According to rigid-ion Morse (force field), tetragonal O2Zr [#137] (remark: doubtful) has a volume of 11.0 Å³/atom. Experiment gives O2Zr (P42/nmc) a volume of 11.13 Å³/atom (diffraction).
At the HSE06 hybrid DFT level, K2BaSnTe4 [I-42m] shows a calculated band gap of 1.63 eV.
According to r2SCAN+rVV10, monoclinic BaH2Se2 [#15] has a density of 4.04 g/cm³, an energy above competing phases of 86 meV/atom and a cohesive energy of 3.36 eV/atom.
According to r2SCAN meta-GGA, TaV3B6C2 [P6/mmm] has a largest atomic moment of 1.19 μB, a magnetisation of 0.12 T, a size of the spin polarisation at Fermi level of 5 % and a lead of parallel spins over the best other order of -62 meV per magnetic atom.
At the PET-OMAD-S (machine-learned potential) level, Hg2TeSe [P-4m2] shows an energy of mixing from HgTe and HgSe in the F-43m structure of 9.088 meV/atom.
According to DFT-LDA, InScN2 [P3m1] (+2% uniaxial strain along [1-100]) has a volume of 14.3 Å³/atom.
According to r2SCAN meta-GGA, rhombohedral ordered TlSbTe0.5Se1.5 [#160] has a magnetic moment of 0.00 μB/atom.
At the r2SCAN meta-GGA level, rhombohedral CaNd2Pd2 [#148] (remark: 4f moments left out) shows a magnetic moment of 0.00 μB/atom.
According to r2SCAN+D4, 1T-PtS2 has a barrier to sliding of 3.28 meV/Å² and a barrier to sliding, at the harder gap if there are two of 3.28 meV/Å².
According to r2SCAN+U, hexagonal AgFe3O6 [#193] has a volume of 13.2 Å³/atom.
At the PBE against the same mixture level, orthorhombic Ca2LiPd2 [#71] (compare: mixture) shows an energy in PBE above the mixture of its competing phases of -20 meV per atom.
According to DFT (PBEsol), beta-N3Na (2.5 GPa) (remark: without LO-TO splitting) has a highest zone-center phonon of 2287 cm-1.